First-principles data

## HoBi2O4Cl (P4/mmm), Sc substituting for Ho, 1 in 4
hybrid DFT (HSE06) results
remark: doubtful
theoretical widest DOS gap near the Fermi level E_F: 2.482 eV

## Bi4ScSbTe9 (Cm)
TM results
theoretical widest DOS gap near the Fermi level E_F: 0.873 eV
theoretical energy separation between the highest filled and lowest empty states: 0.873 eV

## Mg2Pb5S4Se3 (R3m), neutral S-on-Se antisite (site 2 of 3), 42-atom cell
DFT (r2SCAN) results
theoretical widest DOS gap near the Fermi level E_F: 0.657 eV
theoretical energy separation between the highest filled and lowest empty states: 0.657 eV

## MgBaNa2P2O8 (P-3), Sb_P, dopant: Sb, 25%
hybrid DFT (HSE06) results
theoretical widest DOS gap near the Fermi level E_F: 5.084 eV
theoretical energy separation between the highest filled and lowest empty states: 5.084 eV

## CdHg2Se3 (Cc)
hybrid DFT (HSE06) results
theoretical widest DOS gap near the Fermi level E_F: 0.376 eV
theoretical energy separation between the highest filled and lowest empty states: 0.376 eV

## Cd2PbSTe2 (P3m1), neutral V_Pb, 24-atom simulation cell
hybrid DFT (HSE06) results
theoretical widest DOS gap near the Fermi level E_F: 1.288 eV
theoretical energy separation between the highest filled and lowest empty states: 0.000 eV

## SnLiBr3 (R3c), Al_Sn, site fraction 1/8
evGW0@r2SCAN results
theoretical widest DOS gap near the Fermi level E_F: 3.253 eV
theoretical energy separation between the highest filled and lowest empty states: 3.253 eV

## palmierite-type Nb2Ba3O8 (R-3m), Ca_Ba (6-fold site), site fraction 1/12
DD-r2SCANH results
theoretical widest DOS gap near the Fermi level E_F: 7.261 eV
theoretical energy separation between the highest filled and lowest empty states: 7.261 eV

## MgCaRb2Sb2 (P-4m2), neutral Mg_Ca, 24-atom simulation cell
evGW@r2SCAN results
theoretical widest DOS gap near the Fermi level E_F: 2.035 eV
theoretical energy separation between the highest filled and lowest empty states: 2.035 eV

## Ga2S3 (Cm), Ge_Ga (site 4 of 4), site fraction 1/12
hybrid DFT (HSE06) results
remark: doubtful
theoretical widest DOS gap near the Fermi level E_F: 0.736 eV
experiment: undoped Ga2S3 (Cc): band gap = 3.2 eV

## Cd7Se6Te (R3m), neutral V_Se (site 1 of 6), 42-atom simulation cell
HSE03 results
theoretical widest DOS gap near the Fermi level E_F: 0.629 eV
theoretical energy separation between the highest filled and lowest empty states: 0.629 eV

## MnMg2CaSe4 (Fmmm)
MS0 results
theoretical widest DOS gap near the Fermi level E_F: 1.609 eV
theoretical energy separation between the highest filled and lowest empty states: 1.609 eV

## GaAl3B4CN7 (P1), middle pair
hybrid DFT (HSE06) results
remark: doubtful: the cells may differ in a second way, such as a distortion that only some of them made, so their differences needn't come from the stated change
theoretical widest DOS gap near the Fermi level E_F: 3.000 eV
theoretical energy separation between the highest filled and lowest empty states: 3.000 eV

## 3C-SiC (F-43m), W_Si, site fraction 1/27
hybrid DFT (HSE06) results
theoretical widest DOS gap near the Fermi level E_F: 1.349 eV
theoretical energy separation between the highest filled and lowest empty states: 0.072 eV
net spin magnetic moment per cell: 2 Bohr magnetons
highest spin moment of any atom: 0.805 Bohr magnetons
experiment: undoped SiC (F-43m): band gap = 2.42 eV (2 K)

## hexagonal BiPO4 (P3121), Sb_P, site fraction 1/6
r2SCANh results
theoretical widest DOS gap near the Fermi level E_F: 4.282 eV
theoretical energy separation between the highest filled and lowest empty states: 4.282 eV
experiment: undoped BiPO4 (phase not stated): band gap = 4.2 eV (approximate value)

## Ti4Pb2O9F2 (C2/m), neutral V_Pb, 34-atom simulation cell
hybrid DFT (HSE06) results
remark: doubtful
theoretical widest DOS gap near the Fermi level E_F: 2.237 eV
experiment: undoped Ti4Pb2O9F2 (C2/m): band gap = 3.0 eV (powder, UV-visible diffuse reflectance)